At the Boltzmann equation in r²SCAN level, InAuZr (F-43m, cubic) (temperature: 300) shows a directionally averaged lattice thermal conductivity κL at 300 K from the r2SCAN phonon BTE of 12.75 W/m·K, a lattice thermal conductivity along the least conductive direction at 300 K (BTE, r2SCAN) of 12.75 W/m·K, a max-to-min anisotropy ratio of the phonon thermal conductivity at 300 K from r²SCAN BTE calculations of 1.00, a mean fractional phonon linewidth at T = 300 K from r²SCAN Boltzmann transport calculations of 0.53 % and a ratio of coherence conductivity κc to total lattice thermal conductivity κL at 300 K (BTE with the r2SCAN functional) of 0.49 %.
According to HISS, CuAl4 (R-3m) has a bulk modulus of 97 GPa.
According to r2SCAN, Sc4Pd3AuAg4 (Imm2) has a ρ of 8.744 g/cm^3, an average nearest-neighbor distance ⟨dNN⟩ of 2.816 Å, a lattice parameter a of 4.911 Å, a cell length b of 9.825 Å, a c of 8.875 Å and a mean bond length at the Au site for 10-fold coordination of 2.891 Å.
According to r²SCAN + SOC, electrons in the conduction band of SnAgHo (P6₃mc, hexagonal) (remark: The undoped crystal's own electrons and holes change the coefficient by 10 μV/K or more up to 10²¹ per cm³ at 300 K, up to 10²¹ at 600 K and up to 10²¹ at 900 K, and the second set's often at heavier doping and lower temperature too. Those values hang on the overlap, and on giving electrons and holes the same relaxation time. r2SCAN can close a real gap. In the DFT code and without spin-orbit coupling, HSE06 gives these bands no gap) has a Seebeck coefficient at 300 K and a carrier concentration of 1e+18 cm⁻³ of -14 uV/K, a Seebeck coefficient at 300 K and a carrier concentration of 1e+19 cm⁻³ of -14 uV/K, a Seebeck coefficient at 300 K and a carrier concentration of 1e+20 cm⁻³ of -14 uV/K and a Seebeck coefficient at 300 K and a carrier concentration of 1e+21 cm⁻³ of -13 uV/K.
According to r²SCAN with HSE06 band edges, Sn on Bi's site in Bi2O3 (P21/c) (site 4e at 0.21 0.59 0.07, in the growth that favours it most) has a defect formation energy ΔHD,q (q = +1, EF = EV) of 0.14 eV, a defect formation energy ΔHD,q (q = 0, EF = EV) of 1.90 eV and a defect formation energy ΔHD,q (q = -1, EF = EV) of 3.33 eV.
At the r2SCAN level, ZnPt₆Ir (C2/m, monoclinic) shows a bulk modulus of 261 GPa.
At the PBEsol level, the (100) surface of Fe2Pd8Ag (C2/m) (6.6 Å film) shows an average nearest-neighbor distance ⟨dNN⟩ of 2.528 Å, a vertical distance between the film's topmost and bottommost nuclei of 5.361 Å and a smallest interatomic separation of 2.440 Å.
At the r2SCAN level, In₄Ni₂Sc₃ (P-6, hexagonal) shows a mean Bader basin volume V_Bader of Sc of 12.2 Å^3, a mean Bader basin volume V_Bader of Ni of 19.1 Å^3 and a mean Bader basin volume V_Bader of In of 24.5 Å^3.
At the r2SCAN level, Al₉Mn₃Y₂ (Cmcm, orthorhombic) shows an average QTAIM charge of Y of 1.50 e, an average QTAIM charge of Mn of -1.46 e and an average QTAIM charge of Al of 0.16 e.
According to HSE06, NdTiO3 (Pnma) (remark: 4f moments left out) has a largest sphere-integrated Ti moment magnitude of 0.68 μ_B. In experiments on NdTiO3 (Pnma), the ordered moment is 0.45 μB (perovskite, for Ti, 4 K, neutron diffraction).
According to r2SCAN, Al₂Ni₇La₃ (R-3m, rhombohedral) has a color coordinate L* of 79, an a* (CIELAB colour) of 2, a CIELAB b* (+ yellow, − blue) of 2 and a CIELAB chroma C* of 2.
At the HSE06+D3 level, kochkarite (Bi₄PbTe₇) shows a net magnetic moment μ of 0.00 Bohr magnetons per atom.
According to r2SCAN, IrBiCa₂O₆ (P2₁/c, monoclinic) has a number of 6s electrons per bismuth atom in filled states of 1.7, an occupied Bi 6s band center relative to the Fermi level of -9.23 eV, a number of 6p electrons per bismuth atom in filled states of 1.3, an occupied Bi 6p band center relative to the Fermi level of -5.26 eV, a number of 5d electrons per iridium atom in filled states of 6.4 and an occupied Ir 5d band center relative to the Fermi level of -4.42 eV.
At the r²SCAN+rVV10 level, Fm-3m NbN(100) on Pm-3m KTaO3(110) (remark: this method failed a lab check: work of separation) shows a work of interfacial separation of 1.31 J/m2.
According to r2SCAN, V2Rh6Ir (C2/m) has a real part of the dielectric function at 633 nm of -21 and an imaginary permittivity ε″ at 633 nm of 49.
At the HSE06 level, IrCoLaGe₂ (I-4m2, tetragonal) shows a DOS near EF (about ±0.2 eV) of 0.257 states/eV per atom.
According to HSE06 + SOC, electrons in the conduction band of Ta₃LaSr₃O₁₂ (R3m, rhombohedral) has a peak relaxation-time-normalized power factor at 300 K of 8.9 ×10¹⁰ W/(m K² s), a peak relaxation-time-normalized power factor at 600 K of 26 ×10¹⁰ W/(m K² s) and a peak relaxation-time-normalized power factor at 900 K of 44 ×10¹⁰ W/(m K² s).
At the r2SCAN level, ordered Hf₁.₅Zr₀.₅Au (P4mm, tetragonal) shows an atomic volume of 20.5 Å³/atom.
According to HSE06, PbCuDy (P6₃mc, hexagonal) has an a-axis electrical conductivity per relaxation time σ/τ of the undoped material at 300 K of 130 ×10¹⁸ per Ω m s, an a-axis electrical conductivity per relaxation time σ/τ of the undoped material at 600 K of 130 ×10¹⁸ per Ω m s, an a-axis electrical conductivity per relaxation time σ/τ of the undoped material at 900 K of 130 ×10¹⁸ per Ω m s, an intrinsic σ/τ along c at 300 K of 47 ×10¹⁸ per Ω m s, an intrinsic σ/τ along c at 600 K of 48 ×10¹⁸ per Ω m s and an intrinsic σ/τ along c at 900 K of 49 ×10¹⁸ per Ω m s.
According to r2SCAN, CoFe₃ (Imma, orthorhombic) has a real part of the dielectric function at 633 nm of -2.2 and an imaginary permittivity ε″ at 633 nm of 19.
At the r²SCAN+rVV10 level, Y3ScS6 (P21/m) shows a theoretical band-gap energy of 0.86 eV.
According to r2SCAN, Ge_{Si} in NiIr₃Si₂ (P-4m2, tetragonal) (substituted fraction x = 1/8) has a lattice parameter a of 3.926 Å, a c of 5.565 Å, an average distance from the dopant site to its 8 nearest neighbors of 2.447 Å and a change in cell volume per atom of 0.905 %.
At the r²SCAN shifted to the HSE06 gap level, ZrSrNa₂F₈ (I-4, tetragonal) shows a refractive index n (λ → ∞) of 1.45, an ion-clamped dielectric constant of 2.10, a refractive index at 589 nm of 1.46, an optical anisotropy Δn in the long-wavelength limit of 0.007, a birefringence at 589 nm of 0.008 and an Abbe value of 89.
At the PBEsol level, AgAcOS (P4/nmm, tetragonal) shows a Debye temperature from elastic wave velocities of 268.3 K.
According to r2SCAN, Pt₉Zr₂Hf (P4/mmm, tetragonal) has an atomic volume of 16.2 Å³/atom.
At the r²SCAN+rVV10 shifted to the HSE06 gap level, Rb6MoP4 (P63mc) shows a refractive index n (λ → ∞) of 2.47, an ion-clamped dielectric constant of 6.09, a refractive index at 589 nm of 3.56, an optical anisotropy Δn in the long-wavelength limit of 0.053, a birefringence at 589 nm of 0.340 and a threshold energy for direct absorption of 1 per micrometer of 1.53 eV.
According to HSE06, electrons in the conduction band of PrKS₂ (R-3m, rhombohedral) has a Seebeck coefficient at 600 K and a carrier concentration of 1e+18 cm⁻³ of -624 uV/K, a Seebeck coefficient at 600 K and a carrier concentration of 1e+19 cm⁻³ of -426 uV/K, a Seebeck coefficient at 600 K and a carrier concentration of 1e+20 cm⁻³ of -234 uV/K and a Seebeck coefficient at 600 K and a carrier concentration of 1e+21 cm⁻³ of -82 uV/K.
According to r2SCAN, V₂LaSi₂C (P4/mmm, tetragonal) has an atomic volume of 15.5 Å³/atom.
According to r2SCAN, W (Im-3m) has an atomic volume of 15.9 Å³/atom. Measurements on it find a volume of 15.85 Å³/atom (298 K, diffraction).
At the vdW-DF-cx level, stannite-type CZTSe shows a lattice parameter a of 5.687 Å and a c of 11.384 Å. In experiments on it, a = 5.688, c = 11.401 Å (powder XRD).
According to r2SCAN, β-V₂O₅P (I4₁/amd, tetragonal) has a maximum on-site magnetic moment of 1.91 μ_B, a volume magnetization μ0M of 0.65 T, an abs(P(EF)) of 100 % and a ferromagnetic stabilization energy relative to the lowest competing magnetic order of 8 meV per magnetic atom. Measurements on V2O5P (C2/c) find an ordered moment of 1.2 μB (single crystal, for V, 4 K, single-crystal neutron diffraction). Measurements on VP0.5O2.5 (alloy, C2/c) find a saturation moment per atom of 0.0675 μB (2 K, magnetisation).
At the r²SCAN+SOC level, In substituting for Nb in D022 NbPd3 (I4/mmm) (1 in 9) shows a DOS near EF (about ±0.4 eV) of 0.461 states/eV per atom.